compound; symmetry; case; method; remark; result; lab value
hexagonal Fe3Ge2Pb; P-6m2; -; MACE-MPA-0 (machine-learned potential); -; volume 16.7 Å3/atom; -
cubic BaCl2; -; -; r2SCAN+rVV10 and r2SCAN; -; "α_e 4.65; e⁻ polaron binding energy 130 meV; electron polaron effective mass 3.1 m_0; Fröhlich coupling constant α for holes 6.32; average longitudinal optical (LO) phonon energy 26 meV"; -
orthorhombic ordered Hf0.5Ti0.5Si; Pmn21; -; DFT (r2SCAN); -; "R at λ = 450 nm 45 %; R at λ = 550 nm 48 %; R at λ = 633 nm 51 %; R at λ = 650 nm 52 %"; -
triclinic C16H34Cu2N8O2PtS4; P-1; -; r2SCAN+rVV10; -; volume 9.8 Å3/atom; -
monoclinic MoO7Te2(010) slab; P21/c; terminated by O over O, Te, O and MoO; DFT (r2SCAN); -; "energy of filled surface states above the top of the valence band 0.41 eV; mean in-plane tensile surface stress 0.4 N/m"; -
MgS; R3m; at 600 K; DFT (r2SCAN); -; "lattice heat conductivity 14 W m⁻¹ K⁻¹; lattice contribution to thermal conductivity in the isotopically pure limit 14 W m⁻¹ K⁻¹; κ_lat (grain size 100 nm) 9.5 W m⁻¹ K⁻¹; phonon thermal diffusivity 7.9 mm²/s; constant-volume heat capacity 1.76 MJ/(m³ K); heat-capacity-weighted anharmonic linewidth-to-frequency ratio in percent 1.9"; -
a-S0.32As0.3Te0.26Ge0.12; -; -; r2SCAN+rVV10; "a learned potential made the glass; this method failed its lab check; its conductivities tend to be low"; "Allen-Feldman thermal conductivity at 100 K 0.128 W m⁻¹ K⁻¹; Allen-Feldman thermal conductivity at 150 K 0.136 W m⁻¹ K⁻¹; Allen-Feldman thermal conductivity at 200 K 0.140 W m⁻¹ K⁻¹; Allen-Feldman thermal conductivity at 250 K 0.142 W m⁻¹ K⁻¹; Allen-Feldman thermal conductivity at 400 K 0.144 W m⁻¹ K⁻¹; Allen-Feldman thermal conductivity at 500 K 0.145 W m⁻¹ K⁻¹"; -
tetragonal Cu2La3O8Yb; P4mm; -; DFT (r2SCAN); -; volume 13.7 Å3/atom; -
layered perovskite Nb2O7Sr2; Cmc21; -; DFT (r2SCAN); -; electronic contribution to the dielectric constant from r2SCAN 4.36; -
triclinic Li8O9Te2; P-1; -; DFT (r2SCAN); -; bulk modulus B 55 GPa; -
LaAuS2; P21/m; -; r2SCAN+SOC; -; E_g (r2SCAN+SOC) 1.21 eV; -
Ti4MoC5; P63/mmc; temperature: 300, doping: 20; scattering in proportion to the density of states in r2SCAN with spin-orbit coupling; -; "Seebeck coefficient at room temperature and an electron concentration of 10²⁰ cm⁻³ with a scattering rate proportional to the density of states 11 μV K⁻¹; p-type Seebeck coefficient S (10²⁰ cm⁻³, 300 K, DOS-proportional scattering) 35 μV K⁻¹"; -
tetragonal AuBa2InO4; P4/mmm; -; r2SCAN shifted to the HSE06 gap; -; "photon energy hν at the 1 per micron onset of direct absorption 3.37 eV; computed absorption onset energy minus bandgap 0.60 eV; photon energy hν at the 10 per micron onset of direct absorption 4.57 eV; coefficient of direct absorption for 589 nm light 0.00 per μm; theoretical maximum power conversion efficiency of a 0.5 μm thick solar cell from direct absorption 1.5 %"; -
orthorhombic B3Br3H3N3; Pnma; -; r2SCAN+rVV10; -; computed band gap 5.42 eV; -
Sr6Bi2NSe; P21/c; -; r2SCAN+rVV10; -; "mean Bader basin volume V_Bader of Sr 22.5 Å3; mean Bader basin volume V_Bader of Bi 66.8 Å3; mean Bader basin volume V_Bader of N 22.6 Å3; mean Bader basin volume V_Bader of Se 39.3 Å3"; -
trigonal Pb3S2Se4Sn3; P-3m1; -; DFT-PBEsol; -; bulk modulus B 57 GPa; -
K2NiF4-type Ca2SiO4; I4/mmm; +2% biaxial strain in the (100) plane; rev-vdW-DF2; -; volume 11.1 Å3/atom; unstrained Ca2SiO4 (P21/c): volume = 12.38 Å³/atom (diffraction)
C30H32N2; P-1; -; r2SCAN+SOC; -; "hole-band spin splitting 0.00 meV; coefficient α of the SOC-induced valence-band spin splitting 0.00 eV Å; spin splitting Δ_CB 0.00 meV; conduction-band spin-splitting coefficient α 0.00 eV Å"; -
triclinic C7H13O8N; P1; -; r2SCAN+rVV10; -; "effective mass of holes in a direction inclined at 18° to [1−10] 6.1 m_0; effective hole mass along a direction tilted 18° from the normal to the a–b plane 33 m_0"; -
fluorite CdF2; Fm-3m; -; PBE0; -; bulk modulus B 105 GPa; bulk modulus = 105.4 GPa (adiabatic)
tetragonal AuCo2Hf5; I4/mcm; -; hybrid DFT (HSE06); -; density of states within about 0.4 eV of the Fermi energy 0.665 states/eV per atom; -
Fe4Rh5Au; P4/mmm; -; DFT (r2SCAN); -; "mean net atomic charge of Fe from Bader analysis 0.70 e; mean net atomic charge of Rh from Bader analysis -0.51 e; mean net atomic charge of Au from Bader analysis -0.26 e"; -
hexagonal Al5C3N; P63mc; -1% biaxial strain in the (0001) plane; DFT-PBEsol; -; volume 11.1 Å3/atom; unstrained Al5C3N (P63mc): volume = 11.22 Å³/atom (diffraction)
o-HfO2; Pca21; vacancy on the Hf sublattice; DFT (r2SCAN); "v_Hf(0) can rearrange into a lower defect; the host may rearrange around v_Hf(0); the host may rearrange around v_Hf(-1); v_Hf can rearrange into a lower defect"; (−1/0) level relative to the valence band maximum 0.70 eV; -
cubic Ca2HN; Fd-3m; -; DFT (r2SCAN); -; "rigidity modulus 44 GPa; modulus of elasticity 105 GPa"; -
tetragonal AsO5Ta; P4/n; electrons; HSE06+SOC; -; "Seebeck coefficient at 600 K and a carrier concentration of 1e+18 cm⁻³ -595 μV K⁻¹; Seebeck coefficient at 600 K and a carrier concentration of 1e+19 cm⁻³ -398 μV K⁻¹; Seebeck coefficient at 600 K and a carrier concentration of 1e+20 cm⁻³ -213 μV K⁻¹; Seebeck coefficient at 600 K and a carrier concentration of 1e+21 cm⁻³ -107 μV K⁻¹"; -
Ti2Co3Ge2; R3m; -; r2SCAN+SOC; -; μ₀M_spin 0.13 T; -
NbAu4; C2/m; -; optB88-vdW; -; density of states within about 0.4 eV of the Fermi energy 0.770 states/eV per atom; -
Tl2CuCl3F; Cmmm; -; DFT (r2SCAN); -; "density-of-states mass m_d* for holes 2.5 m_0; effective density of states for holes at room temperature 9.8e+19 per cm³; ΔE to next VB (same spin) 0.36 eV"; -
orthorhombic InIrSr; Pnma; -; DFT (r2SCAN); -; worst-axis ρ_0λ 26.4 ×10⁻¹⁶ Ω m²; -
tetragonal Cd2MgSe4Zn; I-4; -; r2SCAN+rVV10 and r2SCAN; -; "α_e 0.495; e⁻ polaron binding energy 14 meV; electron polaron effective mass 0.15 m_0; Fröhlich coupling constant α for holes 1.17; hole-polaron binding energy E_b 34 meV; hole polaron effective mass 1.0 m_0"; -
Na2ZnGeO4; Pc; -; r2SCAN shifted to the HSE06 gap; -; "photon energy hν at the 1 per micron onset of direct absorption 4.64 eV; computed absorption onset energy minus bandgap 0.08 eV; photon energy hν at the 10 per micron onset of direct absorption 5.15 eV; coefficient of direct absorption for 589 nm light 0.00 per μm; theoretical maximum power conversion efficiency of a 0.5 μm thick solar cell from direct absorption 0.0 %"; -